Experimental results

NdPt4Ge12 (filled skutterudite, Im-3, 34 atoms per cell) was studied experimentally, and its unit-cell volume equals 637.7 Å³.
As measured, Li (fcc A1, Fm-3m, 4 atoms per cell, cold-worked at 78 K) is found to have a unit-cell volume of 85.18 Å³.
Mg2Co12As7 (Pnma, 84 atoms per cell, diffraction) was studied experimentally, and its unit-cell volume equals 1107 Å³.
As measured, Ni2P (C22 type, P-62m, Z = 3) is found to have a unit-cell volume of 100.2 Å³.
As measured, C10H14N3O8P (P-1, 72 atoms per cell, 298 K, diffraction) is found to have a unit-cell volume of 741 Å³.
As measured, Cs2ZnGe3Se8 (P212121, 56 atoms per cell, 293 K, diffraction) is found to have a unit-cell volume of 1688 Å³.
Li2Be2H4NF7 (Pnma, 64 atoms per cell, diffraction) was studied experimentally, and its unit-cell volume equals 611.2 Å³.
C6H5HoO8 (P-1, Z = 2, 293 K, diffraction) was studied experimentally, and its unit-cell volume equals 406.8 Å³.
As measured, Pt (fcc, Fm-3m, 4 atoms per cell, X-ray diffraction) is found to have a unit-cell volume of 59.78 Å³.
K3Mn2Cl7 (K3Mn2Cl7 type, tetragonal, I4/mmm, 24 atoms per cell, X-ray powder diffraction) was studied experimentally, and its unit-cell volume equals 640 Å³.
As measured, Tl3PS4 (Pnma, Z = 4, diffraction) is found to have a unit-cell volume of 848.8 Å³.
RbPrSe2 (R-3m, hexagonal axes, 12 atoms per cell, 153 K, X-ray diffraction) was studied experimentally, and its unit-cell volume equals 388.1 Å³.
As measured, LaTaO4 (Cmc21, 24 atoms per cell, diffraction) is found to have a unit-cell volume of 326.7 Å³.
BaSnS2 (P21/c, 16 atoms per cell, diffraction) was studied experimentally, and its unit-cell volume equals 457.1 Å³.
Ba2MgUO6 (Fm-3m, Z = 4) was studied experimentally, and its unit-cell volume equals 588.3 Å³.
C10H14MgN4O8 (P-1, 37 atoms per cell, 293 K, diffraction) was studied experimentally, and its unit-cell volume equals 358.6 Å³.